DFT results

D022 VPt3 by PBEsol+DMFT → γ_el 17.316 mJ/(mol K²)
Ba2InGa3 in Fmmm by DFT-r2SCAN → energy above the convex hull 25 meV/atom, cohesive energy of the solid 3.07 eV/atom, total density of states (TDOS) at E_F 0.53 per eV per atom, Sommerfeld constant without mass enhancement 7.50 mJ/(mol K²), calculated density 5.38 g/cm³
Al in P4132 by DFT-r2SCAN → energy above the convex hull 77 meV/atom, cohesive energy of the solid 3.52 eV/atom, total density of states (TDOS) at E_F 0.39 per eV per atom, Sommerfeld constant without mass enhancement 0.91 mJ/(mol K²), calculated density 2.72 g/cm³; vs experiment: Al (Fm-3m): cohesive energy = 3.39 eV per atom (0 K), Sommerfeld coefficient = 1.35 mJ/(mol K²) (from the low-temperature heat capacity); Al (phase not stated): density = 2.7 g/cm³ (4.2 K, 99.7% purity)
Co2AlCu in P4mm by PBEsol+DMFT → γ_el 51.08 mJ/(mol K²)
B2 ZrOs by DFT-r2SCAN → energy above the convex hull 0.0 meV/atom, cohesive energy of the solid 7.53 eV/atom, total density of states (TDOS) at E_F 0.18 per eV per atom, Sommerfeld constant without mass enhancement 0.84 mJ/(mol K²), calculated density 13.33 g/cm³, ΔH_f (incl. SOC) -0.614 eV/atom
Ba2CaFeO6 in Fm-3m by r2SCAN+U → constant-volume heat capacity at 50 K 43 J/(mol K), constant-volume heat capacity at 100 K 103 J/(mol K), constant-volume heat capacity at 200 K 176 J/(mol K), constant-volume heat capacity at 298 K 208 J/(mol K), constant-volume heat capacity at 600 K 238 J/(mol K), constant-volume heat capacity at 1000 K 245 J/(mol K)
TiTaWRu in P4mm by DFT-r2SCAN → energy above the convex hull 99 meV/atom, cohesive energy of the solid 7.10 eV/atom, total density of states (TDOS) at E_F 0.52 per eV per atom, Sommerfeld constant without mass enhancement 4.96 mJ/(mol K²), calculated density 13.56 g/cm³, ΔH_f (incl. SOC) -0.372 eV/atom
FePt2 in I4/mmm by DFT-r2SCAN → energy above the convex hull 4 meV/atom, cohesive energy of the solid 5.65 eV/atom, total density of states (TDOS) at E_F 0.57 per eV per atom, Sommerfeld constant without mass enhancement 4.05 mJ/(mol K²), calculated density 17.18 g/cm³, ΔH_f (incl. SOC) -0.286 eV/atom
EuBi2S4 in Pnma by DFT-r2SCAN → phonon contribution to the entropy (T = 50 K) 48.3 J/(mol K), phonon contribution to the entropy (T = 100 K) 114.8 J/(mol K), phonon contribution to the entropy (T = 200 K) 213.5 J/(mol K), phonon contribution to the entropy (T = 298 K) 278.6 J/(mol K), phonon contribution to the entropy (T = 600 K) 397.6 J/(mol K), phonon contribution to the entropy (T = 1000 K) 485.8 J/(mol K)
YScGa6 in P4/mmm by DFT-r2SCAN → energy above the convex hull 31 meV/atom, cohesive energy of the solid 3.67 eV/atom, total density of states (TDOS) at E_F 0.43 per eV per atom, Sommerfeld constant without mass enhancement 8.08 mJ/(mol K²), calculated density 6.36 g/cm³
CuAl with Pt on 4 of 10 Cu sites and Bi on 1 of 10 Al sites by DFT-r2SCAN (remark: it fails the test of stability) → volume change on formation from the elements -1.76 %, heat of formation (ΔH_form) -0.515 eV/atom, energy above competing phases 0.13 eV/atom
Y5ZrSb6 in C2/m by r2SCAN+rVV10 → energy above the convex hull 22 meV/atom, cohesive energy of the solid 4.99 eV/atom, total density of states (TDOS) at E_F 0.22 per eV per atom, Sommerfeld constant without mass enhancement 6.4 mJ/(mol K²), calculated density 6.14 g/cm³, ΔH_f (incl. SOC) -1.290 eV/atom
Ti3CoAl3Ge2 in P-62m by DFT-r2SCAN → energy above the convex hull 70 meV/atom, cohesive energy of the solid 4.67 eV/atom, total density of states (TDOS) at E_F 0.50 per eV per atom, Sommerfeld constant without mass enhancement 10.62 mJ/(mol K²), calculated density 5.25 g/cm³
amorphous GaGeSe (atomic ratio Ga:Ge:Se = 14:18:68) by r2SCAN+rVV10 (remark: a learned potential made the glass) → S_vib(300 K) 4.76 k_B per atom, zero-point energy 28.3 meV/atom
gamma-MoC in P-6m2, (0001) in-plane biaxial strain of +1% by PBEsol+DMFT → γ_el 1.068 mJ/(mol K²); vs experiment: unstrained MoC (phase not stated): Sommerfeld coefficient = 4.4 mJ/(mol K²) (nearly stoichiometric, composition closest to 1:1)
Y4ScAl2 in R-3m by DFT-r2SCAN → energy above the convex hull 85 meV/atom, cohesive energy of the solid 4.17 eV/atom, total density of states (TDOS) at E_F 1.01 per eV per atom, Sommerfeld constant without mass enhancement 16.66 mJ/(mol K²), calculated density 4.02 g/cm³
SrAl12O19 in P63mc by DFT-r2SCAN → phonon contribution to the entropy (T = 50 K) 10 J/(mol K), phonon contribution to the entropy (T = 100 K) 48 J/(mol K), phonon contribution to the entropy (T = 200 K) 205 J/(mol K), phonon contribution to the entropy (T = 298 K) 378 J/(mol K), phonon contribution to the entropy (T = 600 K) 813 J/(mol K), phonon contribution to the entropy (T = 1000 K) 1190 J/(mol K)
VRhAs, (100)-cut slab, ~12 Å thick by PBEsol+DMFT → γ_el 9.231 mJ/(mol K²)
Mg4Rh2AgAu in R-3m by DFT-r2SCAN → energy above the convex hull 28 meV/atom, cohesive energy of the solid 3.46 eV/atom, total density of states (TDOS) at E_F 0.43 per eV per atom, Sommerfeld constant without mass enhancement 8.08 mJ/(mol K²), calculated density 7.92 g/cm³, ΔH_f (incl. SOC) -0.464 eV/atom
Mg4PdPt2Ag in R-3m by DFT-r2SCAN → energy above the convex hull 7 meV/atom, cohesive energy of the solid 3.85 eV/atom, total density of states (TDOS) at E_F 0.31 per eV per atom, Sommerfeld constant without mass enhancement 5.84 mJ/(mol K²), calculated density 9.06 g/cm³, ΔH_f (incl. SOC) -0.673 eV/atom
NbZr3Ga2 in Fmm2 by PBEsol+DMFT → γ_el 12.558 mJ/(mol K²)
CeNi2B2C in I4/mmm by DFT-r2SCAN → energy above the convex hull 0.0 meV/atom, cohesive energy of the solid 6.06 eV/atom, total density of states (TDOS) at E_F 0.68 per eV per atom, Sommerfeld constant without mass enhancement 9.60 mJ/(mol K²), calculated density 7.25 g/cm³; vs experiment: Sommerfeld coefficient = 28.02 mJ/(mol K²) (fit from 0.2 to 1 K)
MnSnO4 in Cmmm by r2SCAN+U → phonon contribution to the entropy (T = 100 K) 18.0 J/(mol K), phonon contribution to the entropy (T = 200 K) 57.0 J/(mol K), phonon contribution to the entropy (T = 298 K) 94.8 J/(mol K), phonon contribution to the entropy (T = 600 K) 181.8 J/(mol K), phonon contribution to the entropy (T = 1000 K) 253.8 J/(mol K)
Mg5In6 in C2/m by DFT-r2SCAN → energy above the convex hull 55 meV/atom, cohesive energy of the solid 2.16 eV/atom, total density of states (TDOS) at E_F 0.40 per eV per atom, Sommerfeld constant without mass enhancement 10.2 mJ/(mol K²), calculated density 5.13 g/cm³
marcasite FeS2 in Pnnm, at 4 GPa by PET-OMAD-S (machine-learned potential) → lowest zone-center optical phonon frequency (negative if imaginary) 200.2 cm⁻¹, average linear CTE at 300 K 6.376 10⁻⁶/K, Grüneisen coefficient at a temperature of 300 K 1.281, C_p at 300 K 60.81 J/(mol K), entropy (298.15 K) 50.88 J/(mol K); vs experiment: FeS2 (Pa-3) at ambient pressure: Grüneisen parameter = 1.47 (derived from expansion, compressibility and heat capacity); FeS2 (cubic, Pa-3) at ambient pressure: linear thermal expansion coefficient = 8.78 10⁻⁶/K (298 K, X-ray camera); FeS2 (marcasite, Pnnm) at ambient pressure: heat capacity = 62 J/(mol K), standard entropy = 53.9 J/(mol K) (298.15 K)
CaAu in Cmcm by DFT-r2SCAN → phonon contribution to the entropy (T = 50 K) 16.6 J/(mol K), phonon contribution to the entropy (T = 100 K) 39.4 J/(mol K), phonon contribution to the entropy (T = 200 K) 69.8 J/(mol K), phonon contribution to the entropy (T = 298 K) 88.8 J/(mol K), phonon contribution to the entropy (T = 600 K) 123.2 J/(mol K), phonon contribution to the entropy (T = 1000 K) 148.6 J/(mol K)
LaBiO3 in R-3 by DFT-r2SCAN → phonon contribution to the entropy (T = 50 K) 20.0 J/(mol K), phonon contribution to the entropy (T = 100 K) 50.5 J/(mol K), phonon contribution to the entropy (T = 200 K) 104.5 J/(mol K), phonon contribution to the entropy (T = 298 K) 145.0 J/(mol K), phonon contribution to the entropy (T = 600 K) 225.5 J/(mol K), phonon contribution to the entropy (T = 1000 K) 288.0 J/(mol K)
KNa4Cu3F12 in Im-3 by DFT-r2SCAN → energy above the convex hull 52 meV/atom, cohesive energy of the solid 3.76 eV/atom, total density of states (TDOS) at E_F 0.76 per eV per atom, Sommerfeld constant without mass enhancement 36.0 mJ/(mol K²), calculated density 3.53 g/cm³
Sr4Mg3Pd2 in C2/m by DFT-r2SCAN → energy above the convex hull 45 meV/atom, cohesive energy of the solid 2.61 eV/atom, total density of states (TDOS) at E_F 0.65 per eV per atom, Sommerfeld constant without mass enhancement 13.77 mJ/(mol K²), calculated density 3.72 g/cm³
PrPtSn in P-62m by DFT-r2SCAN (remark: 4f levels left out) → energy above the convex hull 0.0 meV/atom, total density of states (TDOS) at E_F 0.29 per eV per atom, Sommerfeld constant without mass enhancement 2.04 mJ/(mol K²), calculated density 10.77 g/cm³, ΔH_f (incl. SOC) -1.102 eV/atom
FeCoBP glass (atomic ratio Fe:Co:B:P = 39:25:16:20) by DFT-r2SCAN (remark: a learned potential made the glass) → S_vib(300 K) 2.91 k_B per atom, zero-point energy 51.5 meV/atom
PdNi2InSb in P3m1, at p = 10 GPa by PBEsol+DMFT → γ_el 6.950 mJ/(mol K²)